* cubic Cu₃AsSe₄ [P-43m, No. 215]: hybrid DFT (HSE06) (remark: doubtful: it includes the strain energy of another functional's geometry) formation energy per atom -0.20 eV per atom; vs measured: Cu3AsSe4 (I-42m): formation enthalpy = -157.2 kJ/mol (298 K, EMF)
* orthorhombic thallium copper tantalum sulfide (TlCu₂TaS₄) [Ama2, No. 40], conduction electrons: HSE06 + spin-orbit coupling S at carrier concentration 1e+18 cm⁻³ and T = 600 K -679 μV/K, S at carrier concentration 1e+19 cm⁻³ and T = 600 K -481 μV/K, S at carrier concentration 1e+20 cm⁻³ and T = 600 K -288 μV/K, S at carrier concentration 1e+21 cm⁻³ and T = 600 K -119 μV/K
* LaCuPb [P63mc], -1.5% biaxial strain in the (10-10) plane: hybrid DFT (HSE06) V/N 25.1 A^3/atom
* HfTi3Sb2 [I4mm]: DFT (r2SCAN) average Hf Bader charge 1.18 e, average Ti Bader charge 0.86 e, average Sb Bader charge -1.88 e
* trigonal iridium nickel selenide (IrNi₃Se₈) [P-3m1, No. 164], 2D form, 3 layers: r2SCAN+D3(BJ) density of electronic states g(E) within roughly 0.2 eV on either side of the Fermi level 0.297 states/eV per atom
* monoclinic NiSb(PO₄)₂ [P2₁/m, No. 11]: r2SCAN+U largest magnetic moment from the spin density integrated over an atomic sphere 1.72 Bohr magnetons
* NaSe [C2/m], on the lattice of NaS: vdW-DF-cx computed band gap Eg 0.53 eV
* orthorhombic rubidium samarium silver selenide (RbSm₂Ag₃Se₅) [Cmcm, No. 63]: r2SCAN+rVV10 mean on-site interatomic force constant (IFC) for Rb 25 N/m, mean on-site interatomic force constant (IFC) for Ag 52 N/m, mean on-site interatomic force constant (IFC) for Sm 105 N/m, mean on-site interatomic force constant (IFC) for Se 98 N/m
* R-manganese dioxide: hybrid DFT (HSE06) computed band gap Eg 3.04 eV; vs measured: MnO2 (β): band gap = 0.26 eV (thermal gap from intrinsic conduction, intrinsic conductivity vs temperature)
* orthorhombic magnesium vanadium oxide (MgVO₃) [Cmcm, No. 63], pH: 7: a Pourbaix diagram (r2SCAN, with tabulated energies of ions and oxides) thermodynamic driving force for aqueous decomposition at pH 7 and a potential of 1.23 V 0.28 eV per atom, atomic fraction lost to dissolution or gas evolution at pH 7 and 1.23 V (excluding O and H) 100 %, volume of oxygen-bearing solid decomposition products relative to the original volume at 1.23 V and pH 7 0.0
* orthorhombic lithium barium manganese oxide (LiBaMnO₃) [Cmcm, No. 63]: r2SCAN+U highest phonon frequency ω_max 655 cm^-1, highest Γ-point LO phonon wavenumber 641 cm^-1, phonon band center 310 cm^-1, TD derived from the average phonon frequency 595 K, maximum phonon gap 0 cm^-1, zero-point energy 57.7 meV per atom
* SrMgF4 [Cmcm], electrons: r2SCAN + spin-orbit coupling S at carrier concentration 1e+18 cm⁻³ and T = 300 K -424 μV/K, S at carrier concentration 1e+19 cm⁻³ and T = 300 K -232 μV/K, S at carrier concentration 1e+20 cm⁻³ and T = 300 K -79 μV/K
* tetragonal yttrium scandium selenide (YScSe) [P4/nmm, No. 129]: SG4 V/N 21.1 A^3/atom
* hexagonal ordered NaMg₀.₅Zn₀.₅P [P-6m2, No. 187]: DFT (r2SCAN) formation energy per atom -0.56 eV per atom
* rhombohedral Ti₃ON [R3c, No. 161]: PBEsol+DMFT at 600 K minimum of the magnetic-ion character at the VBM and at the CBM (DMFT, 0 if gapless or if the gap is set by a wide band) 0.00 %
* monoclinic RbBiGeS₄ [P2₁/c, No. 14]: r2SCAN0 computed band gap Eg 3.79 eV; vs measured: RbBiGeS4 (monoclinic): band gap = 2.23 eV
* orthorhombic magnesium iron ruthenium germanide (Mg₂FeRuGe₂) [Ibam, No. 72]: DFT (r2SCAN) net spin moment 0.00 μ_B/atom
* tetragonal CrO₂(100) deposited on rock-salt NdTe(100): r2SCAN+rVV10 work of separation per unit area 3.19 J/m2, minimum distance across the interface d_min 2.09 angstrom, work function difference (CrO₂ minus NdTe) 3.32 eV
* rhombohedral AuOF [R-3, No. 148], at 600 K: DFT (r2SCAN) third- to second-order force ratio F3/F2 in percent at classical thermal displacements 22, 4ph percentage of the scattering rate of heat-carrying modes 42, percentage of κ_lat carried by phonon coherences 19
* Sr3In4Pb [Cmcm]: DFT (r2SCAN) formation energy per atom -0.63 eV per atom
* monoclinic Ca-Au-Ga compound Ca₂AuGa₃ [Cm, No. 8], -1.6% uniaxial strain along [001]: DFT-PBEsol V/N 20.4 A^3/atom
* tetragonal Ag₂HgSiS₄ [I-42m, No. 121]: PET-OMat-S (machine-learned potential) frequency of the lowest Γ-point optical mode (negative values denote imaginary frequencies) 30.96 cm^-1, orientation-averaged phonon thermal conductivity at 300 K 0.571 W/mK, 300 K lattice thermal conductivity (LTC) transverse to the c axis 0.602 W/mK, phonon thermal conductivity along the c-axis at 300 K 0.510 W/mK, mean phonon thermal conductivity κph at 300 K, excluding phonon-isotope scattering 0.572 W/mK
* Ba3Cd3SbAs2H3 [R3]: TM electron band mass 0.25 m0
* monoclinic Ta-Nb-W compound Ta₃Nb₄W₄ [C2/m, No. 12]: DFT (r2SCAN) plasma frequency 6.02 eV, rms Fermi velocity ⟨v_F²⟩^(1/2) 5.11 ×10⁵ m/s, ρλ 7.89 ×10⁻¹⁶ Ω m², lowest plasma frequency ωp 5.81 eV, Drude plasma energy (maximum over directions) 6.25 eV, resistivity × MFP along the best axis 7.25 ×10⁻¹⁶ Ω m²
* tetragonal Co-Ni-Pd compound CoNi₂Pd [P4/mmm, No. 123]: DFT (r2SCAN) net spin moment 0.98 μ_B/atom
* tetragonal NaMgAs(001) deposited on trigonal MgI₂(0001): r2SCAN+rVV10 work of separation per unit area 0.186 J/m2, minimum distance across the interface d_min 3.16 angstrom, interface dipole potential step ΔV 0.0209 eV
* In6GaN7 [Imm2], neutral In interstitial, 28-atom cell, from the pure elements: hybrid DFT (HSE06) (remark: doubtful: it includes the strain energy of another functional's geometry) formation energy 6.11 eV
* orthorhombic La-Y-Ag compound LaYAg [Cmcm, No. 63]: DFT (r2SCAN) avg. Bader vol. (La) 27.6 Å3, avg. Bader vol. (Y) 26.9 Å3, avg. Bader vol. (Ag) 34.0 Å3
* hexagonal Na3P [P63/mmc]: DFT (LDA) computed band gap Eg 0.52 eV
* (102) tetragonal ordered PtSe₀.₅S₀.₅ surface [P-4m2, No. 115]: DFT (r2SCAN) (remark: may be polar) specific surface energy 0.95 J/m2
* orthorhombic PbZn₃SSe₃ [Pmm2, No. 25]: MN12-SX computed band gap Eg 1.32 eV
* orthorhombic sodium calcium tantalum oxide (Na₃Ca₂TaO₆) [Fddd, No. 70], conduction electrons: r2SCAN + spin-orbit coupling S at carrier concentration 1e+18 cm⁻³ and T = 900 K -739 μV/K, S at carrier concentration 1e+19 cm⁻³ and T = 900 K -541 μV/K, S at carrier concentration 1e+20 cm⁻³ and T = 900 K -344 μV/K, S at carrier concentration 1e+21 cm⁻³ and T = 900 K -160 μV/K